Neodymium
First electron affinity: 9.4 kJ/mol

Bismuth
First electron affinity: 91 kJ/mol